Simulation summary

DFT-r2SCAN predicts that a GaPt2Sc2(1 0 0) slab (Immm) (6.3 Å slab) has a calculated band gap of 0.0 eV. DFT-r2SCAN gives Ag2Ni3Ba (P6/mmm) a closest Ni–Ag contact distance of 2.62 Å and a closest Ba–Ag contact distance of 3.12 Å. DFT-r2SCAN predicts that GaTi3C (Cmcm) has a Ti 3d electron count per atom (filled states) of 2.8, a DOS-weighted average of E − EF over occupied Ti 3d states of -1.87 eV, a Ga 4s electron count per atom (filled states) of 1.2, a DOS-weighted average of E − EF over occupied Ga 4s states of -6.64 eV, a Ga 4p electron count per atom (filled states) of 2.6 and a DOS-weighted average of E − EF over occupied Ga 4p states of -2.24 eV. r2SCAN shifted to the HSE06 gap predicts that CaTiS3 (Pnma) has a long-wavelength refractive index of 3.55, a high-frequency dielectric constant of 12.6, a refractive index at a wavelength of 589 nm of 4.18, a birefringence in the long-wavelength limit of 0.135, a birefringence at 589 nm of 0.338 and a threshold energy for direct absorption of 1 per micrometer of 1.11 eV. DFT-r2SCAN predicts that a PtRuY2(1 0 2) slab (P4/mmm) (terminated by PtRuY2 over PtRuY2) has a mean in-plane tensile surface stress of 2.2 N/m. DFT-r2SCAN predicts that Na3ThP3O11 (P-1) has a closest P–O contact distance of 1.50 Å, a closest Na–O contact distance of 2.25 Å and a closest Th–O contact distance of 2.34 Å. r2SCAN with HSE06 band edges predicts that the point defect Li_{i} in dibarium silicide (Ba2Si) (Pnma) (Δμ at the growth limit of lowest defect ΔHf) has a defect formation energy with EF halfway between the VBM and CBM of 0.43 eV. DFT-r2SCAN predicts that Zr4NS (I4_1md) has a 450 nm reflectance of 49 %, a 550 nm reflectance of 52 %, a 633 nm reflectance of 51 % and a 650 nm reflectance of 51 %. DFT-r2SCAN gives calcium fluorovanadate (Ca5V3O12F) (P-1) an energy above the convex hull of 0.0 meV/atom, a cohesive energy (E_coh) of 6.04 eV per atom and a crystal density of 3.32 g cm⁻³. DFT-HSE06 gives BaAu2Se2 (I41/amd) a mean atomic volume of 30 A^3/atom. DFT-r2SCAN predicts that an AuNi4Yb(1 0 0) slab (F-43m) (terminated by a half-occupied layer of Au over 2 Ni) has an atom-projected moment m of the Ni atoms closest to the surface of 0.57 Bohr magnetons and an atom-projected moment m of the Yb atoms closest to the surface of 0.43 Bohr magnetons. DFT-r2SCAN predicts that TiHf3N4 (R-3m) has an rms vibrational amplitude of hafnium in the c direction at 298 K of 0.054 Å, a √⟨u_⊥c²⟩ of Hf at 298 K of 0.052 Å, an rms vibrational amplitude of titanium in the c direction at 298 K of 0.061 Å, a √⟨u_⊥c²⟩ of Ti at 298 K of 0.067 Å, an rms vibrational amplitude of nitrogen in the c direction at 298 K of 0.060 Å and a √⟨u_⊥c²⟩ of N at 298 K of 0.060 Å. r2SCAN+rVV10 predicts that ZnSi7AsP (R3m) has a bulk modulus K of 85 GPa. DFT-HSE06 predicts that the (11-1) surface of Cd2Ge2As3P (C2) (ending in P over CdGe, from the bulk band edges) has a surface ionization potential of 5.2 eV. DFT-r2SCAN gives ZnPt2Ta (P4/mmm) a Ta-site field-gradient asymmetry parameter of 0.00, a principal EFG component Vzz at the Zn site of -0.07 ×10²¹ V/m² and a Zn-site field-gradient asymmetry parameter of 0.00. DFT-r2SCAN predicts that PtMg6 (Cmcm) has a 450 nm reflectance of 77 %, a 550 nm reflectance of 80 %, a 633 nm reflectance of 80 % and a 650 nm reflectance of 80 %. evGW0 from r2SCAN gives Ga2MgSiN4 (I-42m) an evGW0 direct band gap of 5.01 eV. DFT-r2SCAN predicts that a MgYb2S4(1 1 0) slab (Fd-3m) (terminated by YbS2 over YbMgS2 and, on the other side, terminated by YbMgS2 over YbS2) has an averaged surface energy E_surf of 0.64 J/m² and an average isotropic surface stress (positive = tensile) of 0.0 N/m. r2SCAN+rVV10 predicts that C17H14FIO2S (P-1) has a mean C Bader volume of 10.0 Å³, a mean H Bader volume of 6.6 Å³, a mean O Bader volume of 15.1 Å³, a mean S Bader volume of 15.3 Å³, a mean I Bader volume of 44.2 Å³ and a mean F Bader volume of 16.1 Å³. DFT-r2SCAN gives the (1 0 0) surface of iron chromium sulfide (FeCr2S4) (C2/m) (terminated by Cr over 2 S) an outward displacement of the outermost Cr atoms relative to the slab centre of -2.47 Å. r2SCAN+U predicts that V3O4F2 (C2/m) has an average electron effective mass of 3.80 m_0. DFT-r2SCAN predicts that Ni5Sc3La2 (Cmcm) has a magnetic moment per atom of 0.0 Bohr magnetons per atom. DFT-r2SCAN gives SnY2LaC (P4/mmm) a CIELAB lightness L* of 70, a CIELAB a* of -2, a CIE b* of 1 and a CIELAB chroma C* of 2. DFT-HSE06 gives Rb2NbCl6 (I4/mmm) a calculated band gap of 1.6 eV. DFT-r2SCAN predicts that Os4GeSi3 (R3) has a formation energy from the elements of -0.2 eV per atom. DFT-r2SCAN predicts that monoclinic YKRb2F6 has an average electron effective mass of 0.55 m_0. DFT-r2SCAN predicts that IrRhCaGe2 (I-4m2) has a σ_abs/V for a small spherical nanoparticle in water at λ = 400–700 nm of 18 μm²/μm³ and a σ_abs/V for a small spherical nanoparticle in water at λ = 700–1350 nm of 6.7 μm²/μm³. DFT-PBEsol predicts that zinc phosphorus trisulfide (Zn2P2S6) (C2/m) has a calculated band gap of 2.0 eV. As measured, it has a band gap of 3.3 eV (optical absorption). DFT-r2SCAN predicts that Mg3CaO4 (Pmmm) has a constant-volume specific heat (Cv, 298 K) of 0.877 J g⁻¹ K⁻¹. r2SCAN+U gives Cu2CeTlCl8 (Cmmm) a mean atomic volume of 29 A^3/atom. DFT-r2SCAN gives Al6RhBa (P4/mmm) a CIELAB lightness L* of 76, a CIELAB a* of 4, a CIE b* of -1 and a CIELAB chroma C* of 4. r2SCAN+rVV10 predicts that Mo(110) on Ti-ended Ti3SiC2(0001) (312 MAX structure) has an ideal work of separation of 4.92 J/m², an adhesion energy Wad (capped at twice the metal's surface energy) of 4.92 J/m², a contact angle (CA) of 62.6 degrees and an equilibrium interfacial distance d0 of 2.44 Å.